Simulation summary

[GGA-PBEsol] KNa2PO3S (space group Cm), -0.5% biaxial strain in the (001) plane (remark: without LO-TO splitting): highest Γ-point phonon frequency = 1029 cm^-1
[r²SCAN] Bi2FO4Y (space group P4/mmm, #123) (remark: has imaginary modes; without LO-TO splitting): highest Γ-point phonon frequency = 563 cm^-1
[HSE] N4Ta2TiW (space group P3m1, #156) (remark: without LO-TO splitting): highest Γ-point phonon frequency = 666 cm^-1
[PET-OMat-S (machine-learned potential)] Al4InP4Sb (space group R3m, #160), +1.5% uniaxial strain along [11-20] (remark: without LO-TO splitting): highest Γ-point phonon frequency = 438 cm^-1
[r²SCAN] Ag5MgSr (space group I-4m2, #119), -0.75% uniaxial strain along [001] (remark: without LO-TO splitting): highest Γ-point phonon frequency = 263 cm^-1
[MACE-MPA-0 (machine-learned potential)] STi (space group P6_3/mmc, #194), -1.6% biaxial strain in the (10-10) plane (remark: without LO-TO splitting): highest Γ-point phonon frequency = 357 cm^-1
[r²SCAN+rVV10] As3In5S3 (space group Pmm2, #25) (remark: without LO-TO splitting): highest Γ-point phonon frequency = 361 cm^-1
[MACE-MPA-0 (machine-learned potential)] ordered PdSi1.5Ge0.5 (space group Pn-3m, #224) (remark: without LO-TO splitting): highest Γ-point phonon frequency = 245 cm^-1
[SevenNet-l3i5 (machine-learned potential)] MoPd3 (space group R-3m, #166) (remark: without LO-TO splitting): highest Γ-point phonon frequency = 225 cm^-1
[r²SCAN] SeZn (space group P6_3mc, #186) (remark: without LO-TO splitting): highest Γ-point phonon frequency = 246 cm^-1 [lab value: SeZn (zincblende, F-43m): highest zone-centre phonon = 207 cm⁻¹ (Raman scattering)]
[DFT-LDA] PbSe2 (space group I4/mcm) (remark: without LO-TO splitting): highest Γ-point phonon frequency = 259 cm^-1
[r²SCAN+rVV10] monoclinic TaS3 (space group P21/m) (remark: without LO-TO splitting): highest Γ-point phonon frequency = 508 cm^-1